compound; symmetry; theory; theoretical smallest direct gap [eV]; expt.
half-Heusler lithium zinc arsenide; F-43m, No. 216; DFT-PBEsol; 0.654; band gap 1.51 eV (300 K, optical absorption edge)